DFT results

* NaLi4Cl5 in #12: r2SCAN mean Bader charge on sodium atoms 0.87 e, mean Bader charge on lithium atoms 0.92 e, mean Bader charge on chlorine atoms -0.91 e
* ZnHfN2 in #122, +0.8% (001) biaxial strain: PBEsol calculated min. direct gap 2.633 eV
* L12 VPd3: r2SCAN vanadium 3d occupation number per atom 3.7, mean energy of the filled vanadium 3d states measured from the Fermi level -1.88 eV, palladium 4d occupation number per atom 9.3, mean energy of the filled palladium 4d states measured from the Fermi level -3.15 eV
* CuAu4 in #12: r2SCAN Cu 3d projected DOS at the Fermi level (states/eV per Cu atom) 0.10, Au 5d projected DOS at the Fermi level (states/eV per Au atom) 0.080
* P63/mmc Ti2GaN(0001) on P42/mnm MoO2(100): r2SCAN+rVV10 work per unit area to separate the interface into two free surfaces 4.83 J/m², shortest interatomic distance across the interface 1.94 Å, contact potential difference Φ(Ti2GaN) − Φ(MoO2) -1.39 eV
* Cs2AgBiCl6 double perovskite in #225, free holes: HSE06+SOC absolute Seebeck coefficient S(T = 900 K) at doping level N = 1e+18 cm⁻³ 659 μV/K, absolute Seebeck coefficient S(T = 900 K) at doping level N = 1e+19 cm⁻³ 461 μV/K, absolute Seebeck coefficient S(T = 900 K) at doping level N = 1e+20 cm⁻³ 265 μV/K, absolute Seebeck coefficient S(T = 900 K) at doping level N = 1e+21 cm⁻³ 79 μV/K
* TaW2N3 in #155: PBEsol K_0 390 GPa
* AgGaTe2 in I-42d, at 2 GPa: HSE06 calculated min. direct gap 1.335 eV; vs lab value: AgGaTe2 (I-42d) at ambient pressure: band gap 1.15 eV
* LaIrAl3(100) surface in #107, slab thickness = 8.6 Å: r2SCAN+D3(BJ) surface energy per unit area 1.61 J/m²
* alpha-SrCN2 in Pnma: r2SCAN (remark: without LO-TO splitting) ω_max(Γ) 2059 1/cm
* M-YTaO4, Na substituting for Y (Na_Y), 1 out of 4: PBEsol calculated largest gap near E_F 3.653 eV, calculated HOMO-LUMO energy gap ΔE_HL 0.000 eV; vs lab value: undoped YTaO4 (C2/c): band gap 5.0 eV (transmittance)
* Ra4NiRe2O12 in #166: r2SCAN+U NN Re–O separation 1.83 Å, NN Ni–O separation 2.16 Å, NN Ra–O separation 2.86 Å
* α-NiMoO4(001) surface, terminated by O (out of 3 O), with Mo beneath, from the bulk band edges: HSE06 surface ionization energy 8.87 eV
* Ba3In2P4 in Pnnm, at 300 K: r2SCAN+rVV10 lattice thermal conductivity κ_L of an individual 100 nm crystallite along the a axis 1.4 W/m·K, intragranular κ_lat along the b axis (grain size 100 nm) 1.4 W/m·K, grain-interior phonon thermal conductivity parallel to c at 100 nm grain size 2.9 W/m·K
* AlPS4 in #23: r2SCAN+rVV10 volume 24.4 Å^3/atom; vs lab value: AlPS4 (P222): volume 23.99 Å³/atom (diffraction)
* Co4NiPtGa6 in #139: PET-OMat-S (machine-learned potential) softest optical mode frequency at q = 0 (negative if unstable) 38.07 1/cm
* La3Cd2Sb3O14 in #166: r2SCAN NN Sb–O separation 1.95 Å, NN Cd–O separation 2.12 Å, NN La–O separation 2.37 Å
* Si2N2O in Cmc21, Na migration by the interstitial mechanism, orthorhombic, charge +1: HSE06 migration barrier E_m in the [0 0 1] direction 0.51 eV
* MnCoLiAu6 in #8: PBEsol+DMFT maximum long-time d-shell magnetic moment in the paramagnetic phase 3.915 μB, maximum instantaneous local moment of a d shell 3.995 μB
* CaSbS2I in C2/m: r2SCAN+rVV10 hole mass 9° off [101] 0.78 m0, hole effective mass along the b axis 1.0 m0, hole mass 7° off [10−1] 3.0 m0
* Mg5PdCu4 in #123: r2SCAN free-carrier plasma energy without interband screening 7.78 eV, minimum Drude plasma frequency over polarization directions 7.30 eV, energy of the lowest plasmon mode 11.84 eV, plasmonic FOM (−Re ε/Im ε) at 633 nm 1.1, fraction of incident sunlight absorbed by an opaque specimen 18 %, T_lum (film thickness 10 nm) 28 %
* K2Hf3Pd9As3P4(12-30) surface in #174: r2SCAN+rVV10 surface energy per unit area 1.17 J/m²
* cubic Cs2GeF6(111)/6H SiC(0001)A stack, coincidence cell 2: r2SCAN+rVV10 work per unit area to separate the interface into two free surfaces 0.798 J/m², shortest interatomic distance across the interface 2.39 Å, interfacial dipole shift -1.98 eV
* BaMgPb in Pnma: PBEsol+D3 (remark: doubtful: it includes the strain energy of another functional's geometry) formation energy from the elements -0.59 eV atom⁻¹
* orthorhombic Ni2Si(001)/orthorhombic K2SO4(010) stack: r2SCAN+rVV10 (remark: this method failed a lab check: work of separation) work per unit area to separate the interface into two free surfaces 0.67 J/m²
* BiMn3(IO3)(SeO3)7 in #1: HSE06 calculated E_g 1.82 eV
* face-centered cubic Pt(100)/cubic SrO(100) stack: r2SCAN+rVV10 shortest interatomic distance across the interface 2.07 Å, interfacial dipole shift 3.10 eV
* Fe5NiB2 in #140: r2SCAN crystallographic density D_x 7.50 g cm⁻³, energy above the convex hull of competing phases 108 meV atom⁻¹, atomisation energy per atom 5.15 eV atom⁻¹, density of states at the Fermi level 0.57 per eV per atom
* CuZnSe2 in #115: r2SCAN magnetic moment per atom 0.00 μB per atom
* LiB6C in #38, 600 K: r2SCAN phonon frequency at which cumulative κ_lat reaches 50% of the total 156 1/cm, phonon frequency at which cumulative κ_lat reaches 90% of the total 462 1/cm
* Be3SiO5 in #4: r2SCAN volume 8.2 Å^3/atom
* ZrPtAu7 in Imm2: EAM (force field) Hill-averaged shear modulus G_H 20.01 GPa, aggregate Young's modulus Y (VRH) 57.42 GPa, Poisson's ratio ν_H in the Hill approximation 0.435, aggregate compressional wave velocity V_P 3.162 km s⁻¹, S-wave velocity of the polycrystalline material 1.075 km s⁻¹, Debye characteristic temperature from elastic data 139.6 K